Computed values

DD-r2SCANH with spin-orbit coupling run on GaSiO3 in P-31m finished: calculated band gap E_g = 7.0 eV
HSE06 hybrid DFT run on AgXeF9 in I4/m finished: calculated band gap E_g = 3.6 eV
HSEsol run on corundum-type Ga2O3, +3% biaxial strain in (10-10), no Poisson relaxation finished: calculated band gap E_g = 3.7 eV [experiment: unstrained Ga2O3 (α, corundum, R-3c): band gap 5.1 eV]
r2SCAN+rVV10 run on Cs2HBr in R3m finished: calculated band gap E_g = 3.3 eV
r2SCAN meta-GGA run on Ba4Sr3Mg in P4/mmm finished: calculated band gap E_g = 0.0 eV
r2SCANh run on Cu24TaP7Se16S16 in Cm finished: calculated band gap E_g = 1.6 eV
MS-B86bl run on Ag2AsGaO4 in P-3m1 finished: calculated band gap E_g = 0.5 eV
HSE06+D3 run on Cu3Sn2O5 in P1 finished: calculated band gap E_g = 1.6 eV
HSE06 hybrid DFT run on Rb2YScS4 in R-3m finished: calculated band gap E_g = 3.0 eV
DFT (PBEsol) run on PtSbTe in P213 finished: calculated band gap E_g = 0.0 eV
r2SCAN+rVV10 run on C10H9N3O4 in P-1 finished: calculated band gap E_g = 2.4 eV
HSE06 hybrid DFT run on CrTaTe4 in C2/m finished: calculated band gap E_g = 0.0 eV
HSE06 hybrid DFT run on ZnGe0.625Ti0.375O3 in R-3, random solid solution finished: calculated band gap E_g = 4.8 eV
r2SCAN meta-GGA run on LiMgAuSn in F-43m finished: calculated band gap E_g = 0.0 eV
LC-ωPBE run on TiS3 in P21/m, under +3.6% shear between [100] and [010] finished: calculated band gap E_g = 5.7 eV [experiment: unstrained TiS3 (P21/m): band gap 1.07 eV (optical absorption)]
HSE06 hybrid DFT run on MnNi5 in Cmmm, (010) surface plane, film 10.5 angstroms in thickness finished: calculated band gap E_g = 0.0 eV